We ran r2SCAN on Sr8Au2In (No. 12) and found that its average volume per atom is 39.7 A^3/atom.

We ran r2SCAN on Pd13Zn2 (No. 2) and found that its average volume per atom is 14.7 A^3/atom.

We ran PET-OMat-S (machine-learned potential) on WTi3Si4 (No. 25) and found that its average volume per atom is 14.9 A^3/atom.

When SrAu2Ga2 (No. 129) is calculated with r²SCAN+SOC, the average volume per atom is 21.2 A^3/atom.

We ran LDA on Ni3C (R-3c) (+2.4% biaxial strain in the (0001) plane) and found that its average volume per atom is 9.4 A^3/atom.

When CdAl4As4S (R3m) is calculated with r2SCAN, the average volume per atom is 23.3 A^3/atom.

When Fr3Zn2F8 (No. 166) is calculated with r2SCAN, the average volume per atom is 21.6 A^3/atom.

When V2NiRh3 (Cmmm) is calculated with r2SCAN, the average volume per atom is 13.0 A^3/atom.

We ran PBEsol on Ca2ZnNi2 (No. 71) and found that its average volume per atom is 18.4 A^3/atom.

When Ru2NiAl3 (No. 164) (+4.5% biaxial strain in the (0001) plane) is calculated with SevenNet-0 (machine-learned potential), the average volume per atom is 13.9 A^3/atom.

When ZnAl4As4Se (R3m) is calculated with r2SCAN, the average volume per atom is 22.9 A^3/atom.

When α-oxygen (O) is calculated with rVV10, the average volume per atom is 17.3 A^3/atom.

When Ca2Fe2N3 (C2/m) (-0.8% uniaxial strain along [010]) is calculated with PBEsol, the average volume per atom is 12.0 A^3/atom.

We ran PET-OMat-S (machine-learned potential) on Y3N2 (R-3m) and found that its average volume per atom is 18.6 A^3/atom.

We ran r2SCAN on NiZnSn (No. 216) and found that its average volume per atom is 16.9 A^3/atom.

When In4N3P (Cm) is calculated with PBEsol, the average volume per atom is 17.5 A^3/atom.

When Ti2Se (No. 194) is calculated with r2SCAN, the average volume per atom is 17.5 A^3/atom. When Ti2Se (Pnnm) is measured, the volume is 16.46 Å³/atom (diffraction).

When Cu2SiS2Te (Imm2) (at 12 GPa) is calculated with r2SCAN, the average volume per atom is 17.8 A^3/atom.

We ran r²SCAN+U+rVV10 on V3(O2)F13 (No. 2) and found that its average volume per atom is 13.4 A^3/atom.

When Sc2SnSb2S8 (No. 12) is calculated with HSE06+D3, the average volume per atom is 24.2 A^3/atom.

When Ba6Sr5CaMg4 (C2/m) (+1% biaxial strain in the (010) plane) is calculated with PBEsol, the average volume per atom is 46.2 A^3/atom.

When ordered Hg0.25Cd0.75O (No. 47) is calculated with PBEsol, the average volume per atom is 13.2 A^3/atom.

We ran PBEsol on CaZnSi (No. 194) (-1.5% biaxial strain in the (0001) plane) and found that its average volume per atom is 20.2 A^3/atom.

When NbAu (No. 123) is calculated with LDA, the average volume per atom is 16.6 A^3/atom.